Calculated properties

Crystal  Symmetry  System  Functional  Remark  Result  lab value
Y4SiSb2Br  I4/mmm  -  r2SCAN  -  enthalpy of formation -1.28 eV per atom  -
MgBeF4  I-4  -  r²SCAN+rVV10  -  net magnetic moment μ 0.00 Bohr magnetons per atom  -
Gd2PdN2  I4/mmm  -  r2SCAN  -  ΔE for Gd(s) release 3.63 eV per atom  -
CdLaSr  P4/mbm  -  r2SCAN  -  maximum atomic magnetic moment μ_max 0.23 μ_B; magnetization 0.00 T; spin polarization ratio at the Fermi energy (absolute value) 0.0 %; energy gain of the FM state over the most stable alternative spin configuration 0.0 meV per magnetic atom  -
AgSr2O3  Immm  element: O  r²SCAN, with a core hole  -  average O 1s binding energy (core-hole method) 528.53 eV; largest O 1s core-level shift between any two sites 0.40 eV  -
NiGa2  P-3m1  -  RPBE  doubtful  mean magnitude of the group velocity on the Fermi surface 6.072 10⁵ m/s  -
HgMgSeTe  Pmm2  -  PBE0  -  calculated band gap Eg 1.90 eV  -
molybdenum monophosphide (MoP)  P-6m2  -  PBEsol  -  cell volume per atom 14.1 Å3/atom  volume 14.35 Å³/atom (diffraction)
GaZnPS  R3m  -  r²SCAN+rVV10  -  density 4.16 g cm⁻³; energy above the convex hull of competing phases 25 meV per atom; cohesive energy per atom 3.55 eV per atom  -
BiSnAu2  P-6m2  -  PBEsol  -  DOS within ~0.2 eV of EF 0.421 states/eV per atom; unscreened plasma energy averaged over polarisation directions 7.174 eV; ab-plane unscreened plasma frequency 7.479 eV; Drude plasma energy ħω_p along the c axis 6.521 eV; direction-averaged resistivity scaling figure of merit (ρ0λ) 11.00 10⁻¹⁶ Ω m²; basal-plane resistivity scaling figure of merit (ρ0λ) 10.28 10⁻¹⁶ Ω m²  -
LiLa2O6P  C2  -  r²SCAN+rVV10  -  highest Γ-point phonon frequency without LO–TO splitting 1066 cm-1; position of the strongest Raman peak between 120 and 400 cm⁻¹ 313 cm-1; scattering efficiency S of the strongest band at Raman shifts from 120 to 400 cm⁻¹ 68.4 10⁻⁹ per cm and steradian; total Raman efficiency S_tot in the 120–400 cm⁻¹ window without LO lines 138.2 10⁻⁹ per cm and steradian; area of the most intense Raman band in the 120–400 cm⁻¹ range as a percentage of the full-spectrum area 21 %  -
Au3KRb2Sb2  R-3m  -  r²SCAN+rVV10  -  net magnetic moment μ 0.00 Bohr magnetons per atom  -
CsF2  Pa-3  -  r2SCAN  -  maximum atomic magnetic moment μ_max 0.48 μ_B; magnetization 0.14 T; energy gain of the FM state over the most stable alternative spin configuration 0.0 meV per magnetic atom  -
AuRa2As  Fm-3m  -  HSE06  -  calculated band gap Eg 1.01 eV  -
indium(II) telluride (InTe)  -  sheet, two layers, parallel, Te over Te  optB86b-vdW  doubtful: it includes the strain energy of another functional's geometry  bilayer E_bind per unit area 0.176 J/m²  -
AuLaBaTe3  Cmcm  -  r²SCAN+rVV10  -  shear modulus μ 16 GPa; modulus of elasticity in tension 41 GPa  -
Cs2LuAlO4  Pca21  -  r2SCAN  -  density 5.61 g cm⁻³; energy above the convex hull of competing phases 20 meV per atom; cohesive energy per atom 5.38 eV per atom  -
CdAg3  P63/mmc  -  revPBE  doubtful  DOS within ~0.2 eV of EF 0.244 states/eV per atom  -
U3Sr2Tl2O12  R-3m  -  r2SCAN  -  density 8.43 g cm⁻³; energy above the convex hull of competing phases 11 meV per atom; cohesive energy per atom 6.07 eV per atom  -
BiSrO2Br  P21/m  -  PBE  -  net magnetic moment μ 0.00 Bohr magnetons per atom  -
O3-ScNaO2  -  -  PET-OMat-S (machine-learned potential)  -  directionally averaged lattice thermal conductivity κL at room temperature 9.755 W m-1 K-1; κL perpendicular to c at room temperature 12.20 W m-1 K-1; κL along the c axis at room temperature 4.861 W m-1 K-1; direction-averaged lattice contribution to the thermal conductivity at room temperature with every element isotopically pure 9.758 W m-1 K-1  -
antiperovskite InNi3N  -  -  r2SCAN  -  net magnetic moment μ 0.00 Bohr magnetons per atom  -
Ti5Se3S3Cl8  P3  -  r²SCAN+rVV10  -  cell volume per atom 25.8 Å3/atom  -
chalcopyrite MgSiN2  I-42d  -2.25% uniaxial strain along [110]  PBE  -  calculated smallest valence-to-conduction band gap at the same k-point 3.743 eV  MgSiN2 (Pna21): smallest direct gap 6.35 eV (film, optical transmittance)
SnCuAuPd2  P3m1  -  r2SCAN  -  ρ0 × λ (∥ c) 11.93 10⁻¹⁶ Ω m²  -
spinel cobalt ferrite  -  -  HSE06  -  calculated smallest direct band-gap energy Eg,dir 2.45 eV; density 5.20 g cm⁻³  density 5.29 g/cm³ (spinel, X-ray density)
BiAgSiTe4  I-4  -  r²SCAN+rVV10  -  density 6.65 g cm⁻³; energy above the convex hull of competing phases 163 meV per atom; cohesive energy per atom 2.95 eV per atom; density of states at the Fermi level 0.25 per eV per atom  -
GaSbSTe2  Imm2  -  PET-OMat-S (machine-learned potential)  -  enthalpy of formation -0.05 eV per atom  -
Al2InN3  Cc  -1.5% biaxial strain in the (001) plane  HSE06@PBE  -  calculated band gap Eg 3.41 eV  -
LiSbC2O6  R-3  -  HSE06, on the structure from r²SCAN, of the electrons alone, at long wavelengths  -  HSE06-calculated refractive-index anisotropy Δn 0.373; HSE06 refractive index 1.933  -
AgTi  P4/nmm  -  AM05  -  DOS within ~0.2 eV of EF 0.553 states/eV per atom; mean magnitude of the group velocity on the Fermi surface 4.217 10⁵ m/s  -
Ca2SrPN  Pnma  -  r²SCANh  -  net magnetic moment μ 0.00 Bohr magnetons per atom  -